First-principles data

crystal; space group; method; volume [Å³/atom]; measured
K2Cd(CN)4; Fd-3m; BLYP; 26.2; volume 24.06 Å³/atom (diffraction)